Calculated properties

hexagonal NiTe | PBEsol | volume 17.7 Å³ per atom [lab value: volume 18.15 Å³/atom (diffraction)]
orthorhombic RuFeZnO4 (space group Imma, no. 74) | r2SCAN+U | volume 10.9 Å³ per atom
Ag | AM05 | volume 16.6 Å³ per atom [lab value: volume 17.06 Å³/atom (diffraction)]
tetragonal HgLi2O2 (space group I4/mmm, no. 139) | r2SCAN | volume 14.0 Å³ per atom
wurtzite CdS (space group P63mc, no. 186) | r2SCAN | volume 25.3 Å³ per atom [lab value: volume 25.12 Å³/atom (diffraction)]
PbAl2GeO6 (space group R-3) | r2SCAN+rVV10 | volume 11.9 Å³ per atom
trigonal In4Pt5U2 (space group P-3m1, no. 164) | r2SCAN | volume 21.3 Å³ per atom
tetragonal AgKTe (space group P4/nmm, no. 129) | HSEsol | volume 29.6 Å³ per atom
La2Ir3Si (space group R-3m) | r2SCAN | volume 18.7 Å³ per atom
orthorhombic WTiP2 (space group Imm2, no. 44) | r2SCAN | volume 14.7 Å³ per atom
rhombohedral Bi6TeO12 (space group R-3, no. 148) | r2SCAN | volume 15.7 Å³ per atom
hexagonal SnHgBa (space group P63mc, no. 186) | r2SCAN+rVV10 | volume 33.3 Å³ per atom [lab value: SnHgBa (P63/mmc): volume 33.17 Å³/atom (diffraction)]
tetragonal NaRbS (space group P4/nmm, no. 129) | r2SCAN+rVV10 | volume 27.2 Å³ per atom [lab value: volume 27.78 Å³/atom (diffraction)]
AuCu3-type Sn3La | revPBE | volume 29.1 Å³ per atom [lab value: volume 27.34 Å³/atom (diffraction)]
cubic ordered Zn0.75Hg0.25Se (space group P-43m, no. 215) | Stillinger-Weber (force field) | volume 24.0 Å³ per atom
tetragonal Sb2GaP2As (space group I-4m2, no. 119) | PBE+D3(BJ) | volume 26.0 Å³ per atom
rhombohedral PbSiF6 (space group R-3m, no. 166) | HSE06+D3 | volume 12.0 Å³ per atom
Rb3TaTe4 (space group I-43m) | r2SCAN | volume 43.6 Å³ per atom
(PCl3)(PI3) (space group P31m) | rev-vdW-DF2 | volume 38.0 Å³ per atom
rhombohedral WScO3F3 (space group R3, no. 146) | r2SCAN | volume 15.0 Å³ per atom
B20 CoSi, at 1.5 GPa | LDA | volume 10.3 Å³ per atom
rhombohedral Cu5NaS6 (space group R-3m, no. 166) | r2SCAN | volume 16.9 Å³ per atom
Ca3NTl (space group Pm-3m) | PBEsol | volume 23.2 Å³ per atom
orthorhombic Ir9W9B2 (space group Pmm2, no. 25) | PBE | volume 14.3 Å³ per atom